| Formula | Space group | Case | measured | Method | Remark | Atomic volume [Å³ per atom] |
|---|---|---|---|---|---|---|
| Zr6PtAl2 | #189 | - | - | HSE06 | - | 20.9 |
| CaCu5-type SrCu5 | #191 | - | volume = 16.21 Å³/atom (diffraction) | r2SCAN | - | 15.7 |
| Cs3LaY2S6 | Cm | - | - | PET-OMat-S (machine-learned potential) | - | 30.7 |
| CsCP | #160 | - | - | r2SCAN | - | 41.6 |
| NaLi2In6 | Immm | - | - | r2SCAN | - | 24.0 |
| Zr5NbC5 | #12 | +0.75% uniaxial deformation along [001] | - | PBEsol | - | 13.5 |
| Ce6Pd12In5 | #193 | - | - | r2SCAN | - | 20.8 |
| Li4NI | P4/nmm | - | - | PET-MAD-S 1.6+D3(BJ) (machine-learned potential) | - | 19.7 |
| CdAlBiTe | #160 | - | - | r2SCAN | - | 33.5 |
| Ca4BiS2I | #139 | - | - | r2SCAN | - | 28.8 |
| BaZnOS | #29 | - | BaZnOS (Cmcm): volume = 19.47 Å³/atom (240 K, diffraction) | r2SCAN | - | 21.1 |
| Ge4Si7C | Pm | - | - | GFN1-xTB (tight binding) | - | 20.7 |
| Ta5Cu4Si4 | #87 | - | - | r2SCAN | - | 14.1 |
| RbMn(SO4)2 | #12 | - | - | r²SCAN+U | - | 14.8 |
| La2Fe3ZnSb4 | #115 | - | - | PBEsol | - | 20.4 |
| La3CoSiS7 | P63 | - | - | r2SCAN | - | 22.2 |
| AuIn2 | Pnma | - | AuIn2 (Fm-3m): volume = 22.91 Å³/atom (diffraction) | r2SCAN | - | 22.5 |
| NbSe0.5S1.5 | P63/mmc | random alloy | - | r²SCAN+rVV10 | - | 20.3 |
| La8RhGa2 | #12 | - | - | r2SCAN | - | 30.2 |
| Fr2AgAmI6 | #225 | - | - | r²SCAN+rVV10 | - | 44.0 |
| zinc-blende CdSe | - | -1.5% uniaxial deformation along [110] | unstrained CdSe (P63mc): volume = 28.05 Å³/atom (diffraction) | SevenNet-l3i5 (machine-learned potential) | - | 29.8 |
| Pb2MgSn2S5 | #166 | - | - | PBEsol | - | 23.3 |
| BaPb2SrO4 | #65 | - | - | r2SCAN | - | 18.4 |
| Y3NiSi3 | #44 | - | - | r2SCAN | - | 20.4 |
| ZnPbO3 | #155 | R32-type order, 71% pairs of dissimilar atoms | - | HSE06 | - | 12.3 |
| MgIn2Se2Te2 | #5 | - | - | AM05 | - | 32.2 |
| Y6Al2CrN3 | C2/m | - | - | PET-OMat-S (machine-learned potential) | not the ground state | 20.0 |
| NbZn2Al3 | #123 | - | - | PBEsol | - | 15.7 |
| Ir0.75Rh0.25Si | #62 | disordered solid solution | - | r2SCAN | - | 14.0 |
| Cd2SSe | #122 | - | - | PBEsol | - | 26.3 |
| VMnFeCo | #216 | - | - | r2SCAN | - | 12.3 |
| NdSb3Te6 | #166 | - | - | HSE06+D3 | - | 31.7 |